According to r2SCAN+rVV10, HgZnTeSe (R3m, rhombohedral) has a modulus of rigidity of 18 GPa and a modulus of elasticity in tension of 49 GPa.
In experiments on Cr3C2 (Pnma), the shear modulus is 182 GPa (polycrystal, ultrasonic interferometry), the Young's modulus is 373 GPa (orthorhombic, ceramic), the Poisson's ratio is 0.28, the density is 6.68 g/cm³ (orthorhombic, theoretical density) and the bulk modulus is 319 GPa (polycrystal, ultrasonic interferometry). At the r2SCAN level, Cr3C2 (Pnma) shows a modulus of rigidity of 166 GPa, a modulus of elasticity in tension of 401 GPa, a ν of 0.21, a calculated density of 6.71 g cm⁻³, a bulk modulus of 230 GPa and an A_U of 0.40.
At the r2SCAN level, MnAlSi (I4mm) shows a modulus of rigidity of 147 GPa and a modulus of elasticity in tension of 344 GPa.
When IrAsS (pyrite type, Pa-3) is measured, the density is 10.23 g/cm³ (298 K, X-ray density). At the r2SCAN level, IrAsS (Pca21, orthorhombic) shows a modulus of rigidity of 123 GPa, a modulus of elasticity in tension of 300 GPa, a ν of 0.23, a calculated density of 10.1 g cm⁻³, a bulk modulus of 182 GPa and an A_U of 0.29.
When ZnSe (F-43m) is measured, the shear modulus is 29.1 GPa and the Young's modulus is 71 GPa (polycrystal). At the r2SCAN level, ZnSe (Fm-3m) shows a modulus of rigidity of 41 GPa and a modulus of elasticity in tension of 106 GPa.
At the r2SCAN+rVV10 level, AgAl5Te8 (F-43m) shows a modulus of rigidity of 19.4 GPa, a modulus of elasticity in tension of 52.3 GPa, a ν of 0.34, a calculated density of 5.37 g cm⁻³, a bulk modulus of 56.0 GPa and an A_U of 3.0.
According to r2SCAN+rVV10, RbAuPo (P63/mmc) has a modulus of rigidity of 14 GPa and a modulus of elasticity in tension of 37 GPa.
According to r2SCAN, Gd3Si2O8Br (Ima2, orthorhombic) has a modulus of rigidity of 53 GPa and a modulus of elasticity in tension of 137 GPa.
According to r2SCAN, La2NiRh4Ge3 (P-4m2, tetragonal) has a modulus of rigidity of 43.5 GPa, a modulus of elasticity in tension of 118 GPa, a ν of 0.36, a calculated density of 8.82 g cm⁻³, a bulk modulus of 142 GPa and an A_U of 0.10.
At the r2SCAN+U level, CuCo3(PO4)4 (Pm) shows a modulus of rigidity of 49.2 GPa, a modulus of elasticity in tension of 115 GPa, a ν of 0.17, a calculated density of 3.76 g cm⁻³, a bulk modulus of 57.6 GPa and an A_U of 0.72.
According to r2SCAN, La2Pt3AlSi4 (P-4m2, tetragonal) has a modulus of rigidity of 57.0 GPa, a modulus of elasticity in tension of 150 GPa, a ν of 0.32, a calculated density of 9.05 g cm⁻³ and a bulk modulus of 139 GPa.
According to r2SCAN+rVV10, NaSrAs (P-62m, hexagonal) has a modulus of rigidity of 30.0 GPa, a modulus of elasticity in tension of 71.6 GPa, a ν of 0.19, a calculated density of 3.85 g cm⁻³, a bulk modulus of 38.6 GPa and an A_U of 0.05.
According to r2SCAN+rVV10, Y2MgTe4 (Fd-3m, cubic) has a modulus of rigidity of 14.5 GPa, a modulus of elasticity in tension of 39.3 GPa, a ν of 0.35, a calculated density of 4.86 g cm⁻³, a bulk modulus of 44.8 GPa and an A_U of 0.59.
At the r2SCAN level, MnGeO (Imm2, orthorhombic) shows a modulus of rigidity of 31.5 GPa, a modulus of elasticity in tension of 83.1 GPa, a ν of 0.32, a calculated density of 5.58 g cm⁻³, a bulk modulus of 67.3 GPa and an A_U of 1.9.
According to r2SCAN, ScCuIn5 (P4/mmm) has a modulus of rigidity of 17.7 GPa, a modulus of elasticity in tension of 48.9 GPa, a ν of 0.38, a calculated density of 7.34 g cm⁻³, a bulk modulus of 65.9 GPa and an A_U of 0.86.
According to r2SCAN, TaNb (Pm-3m) has a modulus of rigidity of 49.6 GPa, a modulus of elasticity in tension of 137 GPa, a ν of 0.38, a calculated density of 12.6 g cm⁻³, a bulk modulus of 189 GPa and an A_U of 0.06.